Simulation summary

Compound, Space group, System, Theory, Remark, Ce(III) luminescence Stokes shift (est.) [eV], Predicted full width at half maximum of each of the two Ce³⁺ emission sub-bands at 300 K [meV]
orthorhombic LaYO3, Pnma, site: Y, an estimate of Ce³⁺'s light (PBEsol ΔSCF and a learned potential's force constants), -, 0.24, 209
Al2 O6 Sr3, I4/mmm, -, an estimate of Ce³⁺'s light (PBEsol ΔSCF and a learned potential's force constants), -, 0.22, 209
Gd1 H6 K2 Li1, Fm-3m, -, an estimate of Ce³⁺'s light (PBEsol ΔSCF and a learned potential's force constants), in a strongly distorted host, 0.52, 392